Calculated properties

At the PBEsol+DMFT level, Pd₂P (Fm3̄m) shows a theoretical band gap Eg of 0.0 eV.
According to rev-vdW-DF2, W₂AgTe₄ (P3m1) (on the lattice of Nb2AgTe4) has a theoretical band gap Eg of 0.0 eV.
According to mBEEF, TaIr₅ (Cmmm) (-0.75% biaxial strain in the (001) plane) has a theoretical band gap Eg of 0.0 eV.
At the LDA level, L12 Ag₃In shows a theoretical band gap Eg of 0.0 eV.
At the rSCAN level, Zn₂SnAs₃ (Cm) shows a theoretical band gap Eg of 0.0 eV.
According to HSE, Rb2TeO2F4 (C2/m) has a theoretical band gap Eg of 5.1 eV.
At the r²SCAN level, MnFe6Ni (P-6m2) shows a theoretical band gap Eg of 0.0 eV.
According to DD-PBE0+SOC, BaCaPtO₃ (C2/m) has a theoretical band gap Eg of 2.1 eV.
At the PBEsol+DMFT level, IrCo₂Cu₂Al (Imm2) (at 6 GPa) shows a theoretical band gap Eg of 0.0 eV.
According to HSE, Rb₃UNp₂S₆ (C2/m) has a theoretical band gap Eg of 0.8 eV.
At the HSE level, (SF₃)(BF₄) (Pnma) shows a theoretical band gap Eg of 7.3 eV.
Experimentally, V2O3 (monoclinic, antiferromagnetic insulator, C2/c) has a band gap of 0.75 eV (single crystal, optical conductivity). According to PBEsol+DMFT, corundum-type V₂O₃ (R3̄c) has a theoretical band gap Eg of 0.0 eV.
At the HSE level, Li₃SrNbN₃ (R3̄) shows a theoretical band gap Eg of 3.2 eV.
At the G0W0 with spin-orbit coupling level, MgIn₂Te₄ (I4̄) shows a theoretical band gap Eg of 2.1 eV.
At the BLYP level, ZrTe₃O₈ (Ia3̄) shows a theoretical band gap Eg of 3.7 eV.
According to HSE, RbCd₄P₂Sb (R3̄m) has a theoretical band gap Eg of 0.3 eV.
According to GGA-PBEsol, Cu₅Au₅Sn₂ (P2) (at 2.5 GPa) has a theoretical band gap Eg of 0.0 eV.
At the GW (G0W0 from r2SCAN) level, CaAl₄O₇ (C2/c) shows a theoretical band gap Eg of 7.2 eV.
At the LDA level, Sr₃SbBr₃ (Pm3̄m) shows a theoretical band gap Eg of 1.4 eV.
According to r²SCAN, Y2Sc4Ge3O2 (I4/mmm) has a theoretical band gap Eg of 0.0 eV.
At the r2SCAN+D3(BJ) level, InAlGa₂TeSe₃ (Cm) (+1.6% biaxial strain in the (100) plane) shows a theoretical band gap Eg of 0.9 eV.
According to HSE, Ba₃CaPb₂O₆ (P3̄m1) has a theoretical band gap Eg of 3.2 eV.
At the LAK level, Ag₂BiGaS₄ (I4̄2m) (on the lattice of Ag2InGaS4) shows a theoretical band gap Eg of 1.1 eV.
According to vdW-DF-cx, Zn₂CdAl₂ (I4/mmm) has a theoretical band gap Eg of 0.0 eV.
At the HSE level, Sr₃Ca₃As₄P₂ (P6̄2m) shows a theoretical band gap Eg of 0.8 eV.
According to HSE, Rb₅H₄At (C2/m) has a theoretical band gap Eg of 3.9 eV.
According to GW (G0W0 from r2SCAN), Rb₂GeClI₂Br (Immm) has a theoretical band gap Eg of 2.3 eV.
At the rVV10 level, V₂TiWS₈ (Pmm2) shows a theoretical band gap Eg of 0.0 eV.
According to HSE, VO₂F·H₂O (Pc) has a theoretical band gap Eg of 3.6 eV.
According to r2SCAN+rVV10, Sr₂Sn₄Te₂Se₃S (P3m1) has a theoretical band gap Eg of 0.9 eV.
At the r2SCANh level, Ba₆SbB₃S₁₂ (P2₁/c) (on the r2SCAN+rVV10 structure) shows a theoretical band gap Eg of 3.4 eV.
At the HSE level, C₁₄H₈Cl₂N₂O (P1̄) shows a theoretical band gap Eg of 4.0 eV.